Q: What does r²SCAN give for LiRhF4 (Cmmm) (temperature: 300)?
A: The τ_4ph⁻¹/τ_tot⁻¹ for heat-carrying modes (r2SCAN-BTE, T = 300 K) is 19 % and the phonon mean free path at 50% cumulative lattice thermal conductivity at 300 K (BTE, r2SCAN) is 17.7 nm.

Q: What does GGA-PBEsol give for B2 RuAl (Pm-3m)?
A: The electronic density of states near the Fermi level (within about 0.4 eV) is 0.729 states/eV per atom, the GH is 116.3 GPa, the VRH-averaged elastic modulus E is 296.9 GPa, the elastic stiffness c11 is 342.2 GPa, the elastic stiffness c12 is 160.5 GPa and the elastic stiffness c44 is 137.2 GPa.
As measured, it has a shear modulus of 106 GPa (polycrystal, experimental column of Table 8) and a Young's modulus of 271 GPa (polycrystal, experimental column of Table 8).

Task: estimate the GGA-PBEsol result for GaB2N2P (I-4m2) (lattice fixed to that of AlB2N2P).
Answer: mean NN distance 1.758 Å and Ga-site bond length averaged over the 4 nearest neighbours 1.902 Å

Q: What does optB88-vdW give for an ultrathin sheet of 3R-niobium disulfide (R3m) (2 layers thick)?
A: The cleavage energy is 0.5 J m⁻².

Q: What does r²SCAN give for Zr3O4F4 (P-43m)?
A: The hydrostatic piezoelectric strain constant is 0.0 pC/N, the largest shear piezoelectric strain constant is 1.5 pC/N and the highest piezoelectric coupling k² for thickness-shear vibration is 0.1 %.

Task: estimate the HSE06 result for CaZnSn (F-43m).
Answer: atomic volume 27 Å^3/atom
Experiment gives CaZnSn (P63mc) a volume of 23.86 Å³/atom (diffraction).

Task: estimate the r2SCAN+rVV10 result for bismuth selenoiodide (Pmmn).
Answer: crystallographic density Dx 6.39 g cm⁻³, formation energy with respect to competing phases 45 meV/atom and E_coh 2.68 eV atom⁻¹
As measured, BiSeI (Pnma) has a density of 7.16 g/cm³ (298 K, X-ray).

Task: estimate the r²SCAN result for K3Be4As4 (P-6m2).
Answer: crystallographic density Dx 2.80 g cm⁻³, E_coh 3.04 eV atom⁻¹ and DOS at the Fermi level 0.41 per eV per atom